Simulation summary

- WSb3(PO4)6 (R3): r²SCAN+U electron density-of-states effective mass 1.4 m0, effective density of states for electrons at T = 300 K 4.2e+19 cm^-3, splitting between the lowest CB and the next like-spin CB 0.53 eV, energy of the opposite-spin conduction band minimum above the CBM 0.53 eV, valence-band hole effective mass 10 m0, density of states effective mass of holes 8.4 m0
- zirconium(IV) molybdate (ZrMo2O8) (No. 31), under uniaxial strain of -2% in the [001] direction: PBEsol (remark: doubtful: the cell isn't fully relaxed) cell volume per atom 17.9 Å³ per atom; vs measured: unstrained ZrMo2O8 (Pmn21): volume 17.87 Å³/atom (diffraction)